First-principles data

Within r2SCAN, tetragonal Ta-W compound Ta3W2 (I4/mmm, No. 139) is found to have an elastic constant C11 of 352 GPa, an elastic constant C12 of 182 GPa, an elastic constant C13 of 190 GPa, an elastic constant C33 of 345 GPa, an elastic constant C44 of 56.6 GPa and an elastic constant C66 of 53.5 GPa.

Within r2SCAN, orthorhombic Ag2CuGeS4 (Pmn21, No. 31) is found to have an elastic constant C11 of 88.8 GPa, an elastic constant C12 of 56.1 GPa, an elastic constant C13 of 38.4 GPa, an elastic constant C22 of 98.6 GPa, an elastic constant C23 of 57.8 GPa and an elastic constant C33 of 120 GPa.

Within r2SCAN, tetragonal Ca-Ir-In compound CaIr2In7 (I4/mmm, No. 139) is found to have an elastic constant C11 of 132 GPa, an elastic constant C12 of 43.2 GPa, an elastic constant C13 of 60.5 GPa, an elastic constant C33 of 103 GPa, an elastic constant C44 of 31.3 GPa and an elastic constant C66 of 29.7 GPa.

triclinic C11H10N2 (P-1, No. 2) was studied in r2SCAN+rVV10, where its elastic constant C24 equals -0.8 GPa, its elastic constant C25 equals 0.0 GPa, its elastic constant C26 equals -9.1 GPa, its elastic constant C34 equals -2.5 GPa, its elastic constant C35 equals 4.0 GPa and its elastic constant C36 equals 0.0 GPa.

monoclinic La-Ag-In compound La3Ag2In4 (C2/m, No. 12) was studied in r2SCAN, where its elastic constant C46 equals -2.8 GPa.

Within r2SCAN, tetragonal Sc-Pt-In compound Sc4Pt3In (P4/mmm, No. 123) is found to have an elastic constant C11 of 192 GPa, an elastic constant C12 of 82.1 GPa, an elastic constant C13 of 110 GPa, an elastic constant C33 of 149 GPa, an elastic constant C44 of 59.7 GPa and an elastic constant C66 of 30.9 GPa.

Within r2SCAN, trigonal ordered K1.5Na0.5CrO4 (P-3m1, No. 164) is found to have an elastic constant C11 of 63.0 GPa, an elastic constant C12 of 21.6 GPa, an elastic constant C13 of 15.2 GPa, an elastic constant C33 of 82.8 GPa, an elastic constant C44 of 15.9 GPa and an elastic constant C14 of -4.5 GPa. In experiments on it, the C11 is 60.4 GPa (295 K, ultrasonic pulse-echo), the C33 is 64.4 GPa (295 K, ultrasonic pulse-echo) and the C44 is 15.1 GPa (295 K, ultrasonic pulse-echo).

Within r2SCAN, La2Pd4Zn3Sn (P-4m2) (remark: elastically unstable) is found to have an elastic constant C11 of 121 GPa, an elastic constant C12 of 65.3 GPa, an elastic constant C13 of 98.7 GPa, an elastic constant C33 of 126 GPa, an elastic constant C44 of 14.4 GPa and an elastic constant C66 of -2.3 GPa.

Ba6Sr2Ca (P21/m) was studied in r2SCAN, where its elastic constant C44 equals 6.1 GPa, its elastic constant C55 equals 5.9 GPa, its elastic constant C66 equals 6.2 GPa, its elastic constant C15 equals 0.1 GPa, its elastic constant C25 equals 0.1 GPa and its elastic constant C35 equals 0.1 GPa.

Within r2SCAN, orthorhombic Nb-Al compound Nb5Al (Cmmm, No. 65) is found to have an elastic constant C44 of 55.2 GPa, an elastic constant C55 of 80.3 GPa and an elastic constant C66 of 40.6 GPa.

Within r2SCAN+U, trigonal barium indium molybdenum fluoride BaInMoF6 (P-3, No. 147) is found to have an elastic constant C11 of 82.2 GPa, an elastic constant C12 of 47.3 GPa, an elastic constant C13 of 21.7 GPa, an elastic constant C33 of 19.5 GPa, an elastic constant C44 of 8.8 GPa and an elastic constant C14 of -0.8 GPa.

Within r2SCAN, orthorhombic Sc4AsSe3 (Cmmm, No. 65) is found to have an elastic constant C44 of 35.7 GPa, an elastic constant C55 of 84.4 GPa and an elastic constant C66 of 35.7 GPa.

tetragonal magnesium vanadium oxide MgV2O4 (I41/a, No. 88) was studied in r2SCAN+U, where its elastic constant C16 equals -1.6 GPa.

K2PbO3 (Cmc21) was studied in r2SCAN, where its elastic constant C44 equals 22.1 GPa, its elastic constant C55 equals 10.4 GPa and its elastic constant C66 equals 15.0 GPa.

Within r2SCAN+U, orthorhombic barium strontium iron oxide BaSrFeO4 (Cmcm, No. 63) is found to have an elastic constant C44 of 48.7 GPa, an elastic constant C55 of 56.9 GPa and an elastic constant C66 of 48.3 GPa.

TaNb2Au (Cmmm) was studied in r2SCAN, where its elastic constant C11 equals 236 GPa, its elastic constant C12 equals 163 GPa, its elastic constant C13 equals 152 GPa, its elastic constant C22 equals 259 GPa, its elastic constant C23 equals 126 GPa and its elastic constant C33 equals 303 GPa.

Within r2SCAN, Zr5Al3P (P63/mcm) is found to have an elastic constant C11 of 229 GPa, an elastic constant C12 of 59.9 GPa, an elastic constant C13 of 69.5 GPa, an elastic constant C33 of 141 GPa and an elastic constant C44 of 58.4 GPa.

MgPtAsO6 (P-31c) was studied in r2SCAN, where its elastic constant C11 equals 338 GPa, its elastic constant C12 equals 148 GPa, its elastic constant C13 equals 78.3 GPa, its elastic constant C33 equals 162 GPa, its elastic constant C44 equals 65.9 GPa and its elastic constant C15 equals -9.2 GPa.

monoclinic La-Rh-Zn compound La2RhZn2 (C2/m, No. 12) was studied in r2SCAN, where its elastic constant C11 equals 78.5 GPa, its elastic constant C12 equals 47.7 GPa, its elastic constant C13 equals 41.7 GPa, its elastic constant C22 equals 88.5 GPa, its elastic constant C23 equals 47.0 GPa and its elastic constant C33 equals 84.8 GPa.

Cu2ZrSeS2 (C2/m) was studied in r2SCAN, where its elastic constant C46 equals 2.3 GPa.

Within r2SCAN, wurtz-stannite Cu2FeSiS4 is found to have an elastic constant C11 of 137 GPa, an elastic constant C12 of 61.9 GPa, an elastic constant C13 of 53.3 GPa, an elastic constant C22 of 129 GPa, an elastic constant C23 of 53.7 GPa and an elastic constant C33 of 164 GPa.

Within r2SCAN, orthorhombic V-W-Ru compound V3WRu2 (Cmmm, No. 65) is found to have an elastic constant C44 of 109 GPa, an elastic constant C55 of 108 GPa and an elastic constant C66 of 139 GPa.

tsumoite (BiTe) was studied in r2SCAN+rVV10, where its elastic constant C11 equals 72.7 GPa, its elastic constant C12 equals 20.4 GPa, its elastic constant C13 equals 22.0 GPa, its elastic constant C33 equals 34.7 GPa, its elastic constant C44 equals 23.8 GPa and its elastic constant C14 equals 12.9 GPa.

triclinic C13H16N2S (P-1, No. 2) was studied in r2SCAN+rVV10, where its elastic constant C44 equals 5.3 GPa, its elastic constant C55 equals 6.4 GPa, its elastic constant C66 equals 7.2 GPa, its elastic constant C14 equals -0.6 GPa, its elastic constant C15 equals 1.9 GPa and its elastic constant C16 equals -1.8 GPa.

Within r2SCAN, orthorhombic Gd-Pt-Al compound GdPtAl (Pnma, No. 62) is found to have an elastic constant C11 of 163 GPa, an elastic constant C12 of 88.2 GPa, an elastic constant C13 of 91.3 GPa, an elastic constant C22 of 178 GPa, an elastic constant C23 of 95.0 GPa and an elastic constant C33 of 163 GPa.

Within r2SCAN, hexagonal LiIO3 (P63, No. 173) is found to have an elastic constant C11 of 89.7 GPa, an elastic constant C12 of 34.2 GPa, an elastic constant C13 of 8.7 GPa, an elastic constant C33 of 56.4 GPa and an elastic constant C44 of 17.7 GPa. Experimentally, it has a C11 of 83 GPa (α, hexagonal, single crystal, 293 K, ultrasonic), a C12 of 39 GPa (α, hexagonal, single crystal, 293 K, ultrasonic), a C13 of 9.25 GPa (hexagonal, single crystal, 298 K, constant electric field), a C33 of 56.7 GPa (point group 6, single crystal) and a C44 of 17.83 GPa (hexagonal, single crystal, 298 K, constant electric field).

orthorhombic lanthanum zinc silicide La3ZnSi2 (Pnma, No. 62) was studied in r2SCAN, where its elastic constant C44 equals 39.3 GPa, its elastic constant C55 equals 23.2 GPa and its elastic constant C66 equals 40.7 GPa.

hexagonal Pd-Ga compound Pd2Ga (P63/mmc, No. 194) was studied in r2SCAN, where its elastic constant C11 equals 233 GPa, its elastic constant C12 equals 210 GPa, its elastic constant C13 equals 100 GPa, its elastic constant C33 equals 253 GPa and its elastic constant C44 equals 33.3 GPa.

monoclinic C16H12CoN2O6 (P21/c, No. 14) was studied in r2SCAN+rVV10, where its elastic constant C46 equals 2.6 GPa.

rhombohedral yttrium rhodium aluminum germanide YRhAl4Ge2 (R-3m, No. 166) was studied in r2SCAN, where its elastic constant C11 equals 170 GPa, its elastic constant C12 equals 71.1 GPa, its elastic constant C13 equals 53.9 GPa, its elastic constant C33 equals 173 GPa, its elastic constant C44 equals 60.1 GPa and its elastic constant C14 equals 12.6 GPa.

tetragonal Ag-Sn compound AgSn4 (P4/nbm, No. 125) was studied in r2SCAN, where its elastic constant C11 equals 82.0 GPa, its elastic constant C12 equals 52.2 GPa, its elastic constant C13 equals 39.0 GPa, its elastic constant C33 equals 54.2 GPa, its elastic constant C44 equals 9.4 GPa and its elastic constant C66 equals 8.6 GPa.

monoclinic vanadium sulfide V3S4 (C2/m, No. 12) was studied in r2SCAN, where its elastic constant C44 equals 73.1 GPa, its elastic constant C55 equals 72.2 GPa, its elastic constant C66 equals 62.7 GPa, its elastic constant C15 equals -5.6 GPa, its elastic constant C25 equals 12.9 GPa and its elastic constant C35 equals 22.1 GPa.